Simulation summary

DFT (PBEsol) predicts that sphalerite-type CdTe (+1% biaxial strain in the (001) plane) has an average electron effective mass of 0.05 m₀. Experimentally, unstrained CdTe (F-43m) has an electron mass of 0.096 m_e.

WC predicts that Cs3KF4 (space group Pm-3m) has an average electron effective mass of 0.45 m₀.